Simulation summary

Ge2Si (space group I41/amd)
functional: DFT-HSE06
calculated minimum direct energy gap: 1.073 eV

actinium tantalum oxide (AcTaO₄) (space group P2₁/c, No. 14)
functional: DFT-r2SCAN
ε_inf: 4.52
wavenumber of the lowest optical phonon at the Γ point: 42 cm⁻¹
max. Gamma-point phonon frequency (incl. LO/TO splitting): 867 cm⁻¹
average frequency of the IR-active modes: 138 cm⁻¹

lutetium chromium carbide (LuCrC₂) (space group Pnma, No. 62)
functional: DFT-r2SCAN
rigidity modulus: 113.3 GPa
modulus of elasticity in tension: 283 GPa

Ta2O5 (space group Cmmm)
functional: DFT-PBEsol
low-frequency dielectric constant: 123.6
measured: Ta2O5 (β): static permittivity 24 (292 K, at 1 kHz)

KTlSe₂H₂ (space group I4/m, No. 87)
functional: DFT-r2SCAN
density ρ: 4.79 g/cc
energy above the convex hull of competing phases: 12 meV atom⁻¹
cohesion energy: 2.64 eV atom⁻¹

Al₃P₂Sb (space group I4̄m2, No. 119), (001) plane strained biaxially by +1.6%, remaining dimensions unchanged
functional: GLLB-SC
calculated band gap: 1.96 eV

Rh₂BH (space group P6₃/mmc, No. 194)
functional: PBEsol with the coupling to phonons
electronic specific heat coefficient γ: 8.29 mJ/(mol K²)

ordered Sn₀.₃₇₅Ge₀.₆₂₅ (space group P4̄3m, No. 215)
functional: DFT-PBEsol
electronic density of states near the Fermi level (within about 0.4 eV): 0.076 states/eV per atom
isotropic shear modulus μ (Hill approximation): 33.57 GPa
VRH Young's modulus: 83.75 GPa
highest Gamma-point phonon wavenumber of the calculated cell: 242.4 cm⁻¹
mixing enthalpy (reference states: Ge and Sn, both in space group Fd3̄m): 41.26 meV atom⁻¹
VRH Poisson's ratio: 0.247

iron beryllium boride (FeBeB) (space group Cmcm, No. 63)
functional: DFT-r2SCAN
rigidity modulus: 148 GPa
modulus of elasticity in tension: 352 GPa

Lu₆B₄O₂₂C₄ (space group P2₁/c, No. 14)
functional: DFT-r2SCAN
E_f: -2.79 eV atom⁻¹

scandium tantalum nickel phosphide (ScTaNi₂P₂) (space group Pmn2₁, No. 31)
functional: DFT-r2SCAN
E_f: -1.01 eV atom⁻¹

iron cobalt silicide (Fe₃Co₅Si₆) (space group P1̄, No. 2)
functional: DFT-r2SCAN
density ρ: 7.11 g/cc
cohesion energy: 5.04 eV atom⁻¹
total DOS at the Fermi energy: 0.199 per eV per atom

indium aluminum nitride (In₆AlN₇) (space group C2/m, No. 12)
functional: r2SCAN+rVV10
calculated band gap: 0.81 eV

rock-salt titanium(III) nitride
functional: DFT-PBE
volume per atom: 9.6 Å^3/atom
measured: volume 9.51 Å³/atom (diffraction)

Ta5Pd4Si4 (space group I4/m)
functional: DFT-PBE
density ρ: 11.85 g/cc
energy above the convex hull of competing phases: 31 meV atom⁻¹
cohesion energy: 6.26 eV atom⁻¹
total DOS at the Fermi energy: 0.65 per eV per atom

CsCl-type cobalt monoaluminide, ε_biax = +1.6% in the (001) plane
functional: DFT-PBEsol
product of resistivity and electron mean free path in the ab plane: 15.35 10⁻¹⁶ Ω m²
product of resistivity and electron mean free path along the c direction: 19.55 10⁻¹⁶ Ω m²
E_strain: 6.093 meV atom⁻¹
average in-plane normal stress (+ tensile, − compressive): 5.303 GPa

Th2CI2 (space group P-3m1)
functional: r2SCAN+rVV10
E_f: -1.10 eV atom⁻¹

BaMnSbF (space group P4/nmm)
functional: r2SCAN+rVV10
calculated band gap: 1.08 eV

barium gadolinium lutetium oxide (Ba₃Gd₂Lu₂O₉) (space group R3, No. 146)
functional: DFT-PBE
maximum magnetic moment on an individual atom: 6.77 μB
net magnetization: 0.00 T
energy gain of the FM state over the most stable alternative spin configuration: -2 meV per magnetic atom

intermetallic Nb₆Co₈Be₈Al₇ (space group Fm3̄m, No. 225)
functional: DFT-PBEsol
density ρ: 6.27 g/cc
total DOS at the Fermi energy: 0.30 per eV per atom

gold lead phosphide (Au₂PbP₂) (space group Cmcm, No. 63)
functional: r2SCAN+rVV10
E_f: -0.16 eV atom⁻¹

zinc-blende AlAs (space group F-43m), +1% uniaxial strain along [001]
functional: DFT-PBEsol
hole eff. mass (directional harmonic avg.): 0.227 m0
isotropic shear modulus μ (Hill approximation): 39.52 GPa
VRH Young's modulus: 100.1 GPa
E_strain: 0.510 meV atom⁻¹
uniaxial normal stress (compression negative): 0.737 GPa
measured: unstrained AlAs (F-43m): shear modulus 42.4 GPa, Young's modulus 116 GPa

LiAg2AlF6 (space group Fm-3m)
functional: DFT-r2SCAN
density ρ: 5.45 g/cc
energy above the convex hull of competing phases: -12 meV atom⁻¹
cohesion energy: 4.30 eV atom⁻¹

cadmium monoxide (CdO) (space group Fm3̄m, No. 225)
functional: DFT-PBEsol
volume per atom: 13.0 Å^3/atom
measured: volume 12.95 Å³/atom (diffraction)

Ba2SeO (space group P4/mmm)
functional: DFT-PBEsol
density ρ: 5.247 g/cc
nearest-neighbor distance averaged over all atoms: 3.079 angstrom
mean O–neighbor distance (6 nearest neighbors): 3.081 angstrom
mean Se–neighbor distance (6 nearest neighbors): 3.081 angstrom

intermetallic LaAg₃Al₂ (space group P6/mmm, No. 191)
functional: PBEsol with the coupling to phonons
electronic specific heat coefficient γ: 12.20 mJ/(mol K²)

InAl3N4 (space group P3m1), neutral In vacancy, 32-atom cell, from the pure elements
functional: PBE+D3(BJ)
remark: doubtful: it includes the strain energy of another functional's geometry
E_f: 5.47 eV

potassium yttrium beryllium fluoride (KYBe₂F₈) (space group I4̄m2, No. 119)
functional: DFT-HSE06
volume per atom: 12.9 Å^3/atom

A-site-ordered perovskite BaLaCo2O6 (space group P4/mmm), double counting: fixed, kelvin: 600
functional: PBEsol+DMFT at 600 K with a fixed double counting, paramagnetic
calculated paramagnetic-phase band gap from dynamical mean-field theory: 0.0 eV
DMFT quasiparticle mass enhancement m*/m_b: 3.4
Sommerfeld parameter γ per f.u. in dynamical mean-field theory (DMFT): 151.8 mJ/(mol K²)
maximum persistent local moment μ_loc (one Cartesian component, paramagnetic DMFT): 1.4 μB
largest single-axis instantaneous local moment from dynamical mean-field theory: 1.93 μB

As in Ga32In4N36
functional: VASP (PBE+U)
defect level above the VBM: 0.1578 eV
classical barrier for hole capture: 0.00232 eV
decimal logarithm of the coefficient of hole capture: -6.32 cm³/s

yttrium scandium aluminum nitride (YSc₃Al₂N₆) (space group P3m1, No. 156), C replacing N (C_N) (site 5 of 6), C doping level: 16.7%
functional: DFT-PBE
a-axis length: 3.157 angstrom
unit cell dimension c: 15.60 angstrom
average distance from the dopant site to its 6 nearest neighbors: 2.324 angstrom
atomic volume change ΔΩ/Ω_0: 1.894 %

thallium copper sulfide (TlCu₄S₃) (space group P4/mmm, No. 123)
functional: DFT-r2SCAN
plasma energy ħω_p (r2SCAN): 2.22 eV
r2SCAN resistivity of a square wire of width 8 nm at 300 K: 97.4 μΩ-cm
phonon-limited resistivity at 77 K from the Ziman formula (r2SCAN): 19.15 μΩ-cm
temperature coefficient of the phonon-limited resistivity at 300 K in r2SCAN: 0.35 % per K
Drude relaxation time at 300 K (r2SCAN): 10.3 fs
electrical resistivity anisotropy ratio (max/min): 5.15